Simulation summary

When BaSi2O5 (Pnma) is calculated with BLYP, the lattice parameter a is 13.825 Å, the lattice parameter b is 7.851 Å and the c is 4.763 Å. In the lab, BaSi2O5 (Pnma) shows a = 13.538, b = 7.696, c = 4.636 Å (powder XRD, on the paper's own axes). When Mo-site Pb (site 4 of 4) in W5Mo7 (P2/m, monoclinic) (substitution level 1/14) is calculated with DFT-r2SCAN, the lattice parameter a is 5.510 Å, the lattice parameter b is 4.485 Å, the c is 7.781 Å, the mean dopant-site bond length (CN = 8) is 2.833 Å and the volume change per atom is 1.706 %. When Ir-site Fe in IrRh2Ni5 (I4/mmm, tetragonal) (substitution level 1/4) is calculated with DFT-PBEsol, the lattice parameter a is 5.121 Å, the c is 7.126 Å, the mean dopant-site bond length (CN = 12) is 2.523 Å and the volume change per atom is -0.780 %. When Ba3FeO4 (R-3c) is calculated with DFT-r2SCAN, the lattice parameter a is 7.875 Å and the c is 16.81 Å. We ran DFT-HSE06 on Zr-site vanadium in zirconium oxide (Pca2_1, orthorhombic) (substitution level 1/16) and found that its lattice parameter a is 5.287 Å, its lattice parameter b is 5.034 Å, its c is 5.075 Å, its mean dopant-site bond length (CN = 7) is 2.117 Å and its volume change per atom is -0.289 %. When CdN6 (C2, monoclinic) (+1.2% strain applied along the [100] axis) is calculated with DFT-r2SCAN, the lattice parameter a is 14.10 Å, the lattice parameter b is 5.416 Å, the c is 5.439 Å, the crystal density is 3.227 g cm⁻³, the mean nearest-neighbour (NN) spacing is 1.317 Å and the shortest N–X distance (X in the first shell) is 1.145 Å. Experimentally, unstrained CdN6 (phase not stated) has a density of 3.24 g/cm³ (orthorhombic). We ran DFT-r2SCAN on CsCo2S2 (I4/mmm, tetragonal) and found that its lattice parameter a is 3.762 Å, its c is 14.72 Å, its crystal density is 5.019 g cm⁻³, its mean nearest-neighbour (NN) spacing is 2.569 Å and its shortest interatomic distance d_min is 2.331 Å. We ran DFT-r2SCAN on YNiAl (P-62m, hexagonal) and found that its lattice parameter a is 6.931 Å and its c is 3.906 Å. Measurements on YNiAl (P-62m) find a = 7.04, c = 3.84 Å (ZrNiAl type).